Formula & Symmetry & System & Theory & Volume per atom [Å^3/atom] & observed \\
\hline
InYBa₂Se₅ & Cmc2₁ & - & r²SCAN+rVV10 & 29.8 & volume 29.37 Å³/atom (153 K, diffraction) \\
CuSi₂N₃ & Imm2 & - & hybrid DFT (HSE06) & 9.7 & - \\
NiBa₂Br₆ & P2₁/c & - & r²SCAN+U+rVV10 & 30.8 & - \\
CrMgRbCsH₆ & P3m1 & collinear AFM, moments changing sign from one (101̄0) plane to the next & r²SCAN+rVV10 & 16.4 & - \\
TaZrMoS6 & P3m1 & - & r²SCAN+D3(BJ) & 19.7 & - \\
ordered Mg₀.₄Cd₀.₆Se & I4̄m2 & -0.5% (001) biaxial strain & PET-OMat-S+D3(BJ) (machine-learned potential) & 27.4 & - \\
rock salt indium(III) arsenide & - & - & DFT (r2SCAN) & 23.0 & InAs (F-43m): volume 27.79 Å³/atom (diffraction) \\
ZrGd₂O₅ & P2₁/c & - & DFT (r2SCAN) & 13.8 & - \\
cubic niobium monocarbide & - & +0.8% (110) biaxial strain & MS-PBEl & 11.3 & unstrained NbC (Fm-3m): volume 11.16 Å³/atom (diffraction) \\
C₁₀H₁₃N₃O₇ & P2₁ & - & r²SCAN+rVV10 & 9.7 & - \\
Al₃Rh₅ & Cmmm & - & DFT (r2SCAN) & 13.5 & - \\
CuZr₂Ge & P2₁/m & - & DFT (r2SCAN) & 18.3 & - \\
HgCdSeTe & I212121 & - & DFT (LDA) & 30.3 & - \\
BaCuSO & Pmmm & -1.5% uniaxial strain along [001] & DFT-PBEsol & 19.7 & - \\
Rb3Pa2UN6 & C2/m & - & DFT (r2SCAN) & 18.7 & - \\
In₃Hg₂Au₃Se₈ & P4̄ & - & PET-OMat-S (machine-learned potential) & 29.2 & - \\
GdNi₂ & Fd3̄m & - & SevenNet-0 (machine-learned potential) & 15.5 & - \\
ordered Sr₀.₅Ca₀.₅Te & P4/mmm & - & DFT (LDA) & 32.5 & - \\
BiO2 & C2/c & +3% biaxial strain in the (001) plane & PET-MAD-S 1.6 (machine-learned potential) & 14.7 & unstrained BiO2 (C2/c): volume 13.98 Å³/atom (diffraction) \\
Cu₃Na₃O₄ & C2/m & - & r²SCAN+U & 12.1 & - \\
yttrium oxyselenide (Y₂O₂Se) & P3̄m1 & - & DFT-PBEsol & 16.9 & - \\
Pt₈Mo & I4/mmm & - & DFT (r2SCAN) & 15.2 & - \\
In₄Mn₃PdY₂ & P4̄m2 & - & PET-OMat-S (machine-learned potential) & 22.1 & - \\
Ga₂AuAgSc₄ & R3̄m & - & DFT (r2SCAN) & 19.3 & - \\